Calculated properties

Cl8H2PbSn in C2/m, No. 12 | r2SCAN+rVV10 | energy above the convex hull: 18 meV atom⁻¹ | cohesion energy: 2.86 eV per atom | mass per unit volume: 3.38 g/cm³ | E_form (SOC): -1.024 eV per atom
barium molybdenum fluoride BaMoF7 in P21/c, No. 14 | r2SCAN+U | EFG tensor eigenvalue Vzz for Ba: -9.91 ×10²¹ V/m² | EFG asymmetry parameter η at the Ba site: 0.88 | unsigned quadrupole coupling constant (QCC) of Ba: 56.5 MHz | max. NQR freq. (Ba): 31.7 MHz | EFG tensor eigenvalue Vzz for Mo: 14.5 ×10²¹ V/m² | EFG asymmetry parameter η at the Mo site: 0.36
trivanadium tetrasulfide (V3S4) in P63/m, No. 176 | DFT (r2SCAN) | B0: 58 GPa
francium niobium sulfide FrNbS4 in C2/c, No. 15 | r2SCAN+rVV10 | hole mass parallel to the c-axis: 0.99 m0 | hole effective mass along [010]: 38 m0 | hole effective mass along a: 45 m0
intermetallic UAu2Al(010) slab in Pnma, No. 62, UAl termination above Au | DFT (r2SCAN) | WF: 3.33 eV
lithium copper iron oxide LiCuFeO4 in Imma, No. 74 | r2SCAN+U | magnetic moment per atom: 0.00 Bohr magnetons per atom
intermetallic VCo2Ir in P4/mmm, No. 123 | DFT (r2SCAN) | EFG tensor eigenvalue Vzz for V: 1.55 ×10²¹ V/m² | EFG asymmetry parameter η at the V site: 0.00 | unsigned quadrupole coupling constant (QCC) of V: 1.94 MHz | max. NQR freq. (V): 0.416 MHz | EFG tensor eigenvalue Vzz for Co: 1.96 ×10²¹ V/m²
intermetallic Ca5Pt4Ag in P4/mmm, No. 123 | DFT (r2SCAN) | unscreened free-carrier plasma energy ħω_p: 4.45 eV | smallest eigenvalue of the unscreened plasma frequency tensor: 3.88 eV | lowest plasmon energy: 10.40 eV | LSPR quality factor −ε′/ε″ (λ = 633 nm): 1.2 | solar absorptance of an opaque sample: 32 % | visible light transmittance of a 10 nm film: 35 %
cadmium lead arsenide CdPbAs2 in P-4m2, No. 115 | DFT (r2SCAN) | single-crystal elastic constant C33: 64.53 GPa | single-crystal elastic constant C44: 27.28 GPa | isotropic Poisson ratio (VRH): 0.326 | isotropic aggregate VP: 3.398 km/s | transverse sound velocity vt of the polycrystalline aggregate: 1.725 km/s | elastic-constant Debye temperature TD: 185.2 K
Bi12HfO20 in R3 | DFT (r2SCAN) | magnetic moment per atom: 0.00 Bohr magnetons per atom
barium gallium oxide Ba4Ga2O7 in P21/c, No. 14, lanthanum atom occupying a barium lattice site (La(Ba)), 4e site (0.25, 0.21, 0.96) | r2SCAN with HSE06 band edges | number of unpaired electrons in the +1 charge state: 0.00 | number of unpaired electrons in the 0 charge state: 1 | number of unpaired electrons in the -1 charge state: 0.00
2D heterostructure InSe/In2Se3-down | r2SCAN+rVV10 | adhesion energy: 11.5 meV/Å² | interlayer spacing: 3.51 Å | interfacial dipole: 0.00946 eV
zinc-blende MgSe in F-43m | PET-OMAD-S (machine-learned potential) | Voigt–Reuss–Hill shear modulus: 11.21 GPa | isotropic Young's modulus in the Voigt–Reuss–Hill (VRH) scheme: 31.00 GPa | single-crystal elastic constant C11: 52.17 GPa | single-crystal elastic constant C12: 40.16 GPa | single-crystal elastic constant C44: 17.01 GPa | isotropic Poisson ratio (VRH): 0.383
cesium iron sulfide CsFe2S3 in Cmcm, No. 63, Cs 3d core level, reference: caesium, in space group 229 | DFT (r2SCAN) | core-level binding energy referenced to the VBM: 723.99 eV | XPS binding energy shift: -2.61 eV | initial-state core-level shift: -3.52 eV | final-state contribution to the core-level shift: 0.91 eV
Ag3AsSe4 in I-42m | HSE06 with spin–orbit coupling | intrinsic carrier density at 300 K: 8e+13 cm^-3 | intrinsic carrier density at 600 K: 6.8e+16 cm^-3 | intrinsic carrier density at 900 K: 1.1e+18 cm^-3
intermetallic ScMg2Co9 in R-3m, No. 166 | DFT (r2SCAN) | magnetisation μ0M: 1.06 T | spin polarization of the density of states at the Fermi level: -58 %
intermetallic Co3Mn2Pd2Ni in P-4m2, No. 115 | PBEsol+SOC | magnetic moment per atom: 1.55 Bohr magnetons per atom
barium strontium tungsten oxide Ba2SrWO6 in C2/m, No. 12 | r2SCAN shifted to the HSE06 gap | direct absorption edge (α = 1 μm⁻¹): 4.79 eV | theoretical absorption onset relative to the band gap: 0.47 eV | direct absorption edge (α = 10 μm⁻¹): 4.98 eV | coefficient of direct absorption for 589 nm light: 0.00 per μm | photovoltaic efficiency limit of a 0.5 μm film from direct optical transitions: 0.0 %
intermetallic Li4RhPdCd2 in P-4m2, No. 115 | DFT (r2SCAN) | optical reflectivity R at 450 nm: 60 % | optical reflectivity R at 550 nm: 62 % | optical reflectivity R at 633 nm: 67 % | optical reflectivity R at 650 nm: 68 %
H6NO6P2V in Cmc21, No. 36 | hybrid DFT (HSE06) | max. abs. magnetic moment per V atom (within atomic spheres): 1.55 μB
intermetallic La2Ni4Ga3 in Cmce, No. 64 | DFT (r2SCAN) | width of the hyperbolic region: 0.00 eV | average interband ε₂ between 800 and 2500 nm: 42
C2H10BN in P21/c, No. 14, under an applied pressure of 3 GPa | rVV10 (remark: doubtful: two programs disagree under rVV10) | harmonic average of the effective mass of holes over crystal directions: 2.802 m0
intermetallic MgAgZn2 in Pmmn, No. 59 | DFT (r2SCAN) | formation energy per atom: -0.10 eV per atom
monoclinic MgV2O6(10-1)/rhombohedral FeBO3(10-14) heterojunction, fit 2 | r2SCAN+rVV10 with HSE06 band edges | valence-band offset (film minus the substrate): -0.214 eV | conduction-band offset (film minus the substrate): 0.0344 eV
hafnium silicate (HfSiO4) in I41/amd, No. 141, vacancy–fluorine complex (Vac(Si)–F(O)) | hybrid DFT (HSE06) (remark: the host may rearrange around F_O–v_Si(0); F_O–v_Si can rearrange into a lower defect; v_Si can rearrange into a lower defect) | pairing energy (F(O) (q = +1) + Vac(Si) (q = -1) ⇌ (F(O)-Vac(Si)) (q = 0), energy cost of separating the pair): 2.66 eV
intermetallic HfPt7 in I4/mmm, No. 139 | DFT (r2SCAN) | optical reflectivity R at 450 nm: 54 % | optical reflectivity R at 550 nm: 68 % | optical reflectivity R at 633 nm: 66 % | optical reflectivity R at 650 nm: 65 %
intermetallic Zr4Zn6Al3Sn3 in Fmmm, No. 69 | SCAN | theoretical band-gap energy: 0.00 eV
BeMg4O25Si10 in Cmme, No. 67 | DFT (r2SCAN) | high-frequency dielectric constant ε∞: 2.23 | lowest zone-center optical phonon frequency: -28 cm-1 | highest zone-centre phonon wavenumber with the longitudinal-optical (LO) correction: 1253 cm-1
8H-zinc sulphide in P63mc, No. 186, -3.6% equibiaxial strain in (10-10) | Stillinger-Weber (force field) | V/N: 19.3 Å³ per atom; vs measured: unstrained ZnS (8-layer polytype, P63mc): volume = 19.71 Å³/atom (diffraction)
Mo0.5W0.5Te2 on ZrS2 | r2SCAN+rVV10 with HSE06 band edges (remark: unreliable, as it has next to no gap) | conduction-band offset (top layer minus the bottom layer): 1.176 eV
intermetallic ScNi2Sn in P63/mmc, No. 194 | DFT (r2SCAN) | per-atom electron population of the occupied Sn(5p) states: 3.2 | DOS-weighted average of E − EF over occupied Sn 5p states: -3.36 eV
MgMn2Pt9 in P4/mmm | DFT (r2SCAN) | EFG tensor eigenvalue Vzz for Mg: 0.04 ×10²¹ V/m² | EFG tensor eigenvalue Vzz for Mn: -0.08 ×10²¹ V/m² | EFG asymmetry parameter η at the Mn site: 0.00 | unsigned quadrupole coupling constant (QCC) of Mn: 0.625 MHz | max. NQR freq. (Mn): 0.188 MHz